crystal	symmetry	theory	spin moment of Cr [μB]	observed
clinopyroxene LiCrGe₂O₆	P2₁/c	rVV10	2.29	ordered moment 2.33 μB (for Cr)